At the DFT-r2SCAN level, rhombohedral K2NpTa3O12 (space group R-3m, rhombohedral) shows an average volume per atom of 16.4 Å³/atom. At the DFT-r2SCAN level, ZrGeO4 (space group I41/amd) shows an average volume per atom of 11.8 Å³/atom. Experimentally, ZrGeO4 (I41/a) has a volume of 10.41 Å³/atom (diffraction). According to DFT-r2SCAN, orthorhombic LiMgH3 (space group Cmcm, orthorhombic) has an average volume per atom of 9.3 Å³/atom. According to DFT-PBEsol, BaSb2O6 (space group P-31m) has an average volume per atom of 15.7 Å³/atom. As measured, BaSb2O6 (P-31m) has a volume of 15.59 Å³/atom (294 K, diffraction). At the SevenNet-0+D3(BJ) (machine-learned potential) level, monoclinic LaNbSe4 (space group P2/c, monoclinic) shows an average volume per atom of 25.8 Å³/atom. At the r2SCAN+rVV10 level, monoclinic AlBN2 (space group Pm, monoclinic) ((100)-plane biaxial strain: +3.6%) shows an average volume per atom of 9.9 Å³/atom. According to r2SCAN+rVV10, C7H10CuN2O6 (space group P-1) has an average volume per atom of 8.7 Å³/atom. According to r2SCAN+rVV10, orthorhombic RbYZnSe3 (space group Cmcm, orthorhombic) has an average volume per atom of 28.0 Å³/atom. At the DFT-r2SCAN level, FePd2Au (space group P4/mmm) shows an average volume per atom of 15.1 Å³/atom. At the HSE06+D3(BJ) level, triclinic C14H22CuN4 (space group P-1, triclinic) (remark: doubtful: the cell isn't fully relaxed) shows an average volume per atom of 8.3 Å³/atom. In the lab, it shows a volume of 8.91 Å³/atom (173 K, diffraction). According to DFT-PBEsol, orthorhombic Ga2TaPO8 (space group Cmmm, orthorhombic) (pressure: 6 GPa) has an average volume per atom of 9.5 Å³/atom. At the DFT-r2SCAN level, Li-exchanged natrolite (Li2Al2Si3O10·2H2O) shows an average volume per atom of 11.5 Å³/atom. At the r2SCAN+rVV10 level, monoclinic ordered AlTeI0.5Br0.5 (space group Cm, monoclinic) shows an average volume per atom of 35.6 Å³/atom. According to DFT-PBEsol, tetragonal ordered Cd0.2Zn0.8S0.8Se0.2 (space group I-4m2, tetragonal) has an average volume per atom of 20.8 Å³/atom. According to r2SCAN+rVV10, monoclinic BiAsTe3 (space group P21/m, monoclinic) has an average volume per atom of 32.8 Å³/atom. According to DFT-r2SCAN, orthorhombic ordered Ba1.5Sr1.5Au2 (space group Amm2, orthorhombic) has an average volume per atom of 35.0 Å³/atom.